| formula | NMR chemical shift [ppm], experimental |
|---|---|
| LiCl (Fm-3m, relative to aqueous LiCl, at room temperature, by magic-angle-spinning NMR, on an impurity in Li₄.₃AlS₃.₃Cl₀.₇, for Li) | -1.1 |
| Na2MoO4 (Fd-3m, relative to aqueous Na₂MoO₄, for Mo) | -33.5 |
| C (Fd-3m, relative to tetramethylsilane, at room temperature, for C) | 36 |